DFT results

According to vdW-DF2, gahnite (ZnAl2O4) has an isotropic shear modulus of 100 GPa, a Young's modulus of a randomly oriented polycrystal of 253 GPa, a ν_iso of 0.261, a second-order elastic constant C11 of 260 GPa, a second-order elastic constant C12 of 134 GPa and a second-order elastic constant C13 of 134 GPa. As measured, ZnAl2O4 (Fd-3m) has a shear modulus of 95.1 GPa (gahnite, Voigt-Reuss-Hill average, Brillouin scattering), a Young's modulus of 242 GPa (spinel, ceramic, fully dense), a C11 of 295 GPa (spinel, single crystal, 298 K, Brillouin scattering) and a C12 of 163 GPa (spinel, single crystal, 298 K, Brillouin scattering). According to revPBE+D3, diamond (C) has an isotropic shear modulus of 534 GPa, a Young's modulus of a randomly oriented polycrystal of 1141 GPa, a ν_iso of 0.0690, a second-order elastic constant C11 of 1069 GPa, a second-order elastic constant C12 of 127 GPa and a second-order elastic constant C13 of 127 GPa. Experiment gives it a shear modulus of 532.6 GPa (diamond, single crystal, GHz-ultrasonic interferometry), a Young's modulus of 1140 GPa (diamond), a Poisson's ratio of 0.07 (diamond, indenter), a C11 of 1076 GPa (diamond, single crystal, 293 K, ultrasonic) and a C12 of 125 GPa (diamond, single crystal, 298 K, adiabatic). At the AM05 level, brucite Mg(OH)2 (P-3m1, trigonal) shows an isotropic shear modulus of 35.8 GPa, a Young's modulus of a randomly oriented polycrystal of 85.1 GPa, a ν_iso of 0.187, a second-order elastic constant C11 of 155 GPa, a second-order elastic constant C12 of 43.7 GPa and a second-order elastic constant C13 of 7.9 GPa. In experiments on it, the shear modulus is 35.8 GPa (Brillouin elastic constants), the C11 is 156.7 GPa (brucite, trigonal, single crystal, 300 K, Brillouin scattering), the C12 is 44.4 GPa (brucite (CdI2-type, trigonal), single crystal, 300 K, Brillouin spectroscopy) and the C13 is 12 GPa (brucite, trigonal, single crystal, 300 K, Brillouin scattering). According to PBE+D3, PbF2 (Fm-3m) has an isotropic shear modulus of 22.9 GPa, a Young's modulus of a randomly oriented polycrystal of 62.0 GPa, a ν_iso of 0.353, a second-order elastic constant C11 of 105 GPa, a second-order elastic constant C12 of 52.5 GPa and a second-order elastic constant C13 of 52.5 GPa. Experimentally, PbF2 (Fm-3m) has a shear modulus of 22.43 GPa (fluorite, single crystal, 298 K, Hill average of single-crystal constants, resonance), a Young's modulus of 60.6 GPa (β), a Poisson's ratio of 0.33 (β), a C11 of 88.8 GPa (fluorite, single crystal) and a C12 of 47.2 GPa (fluorite, single crystal).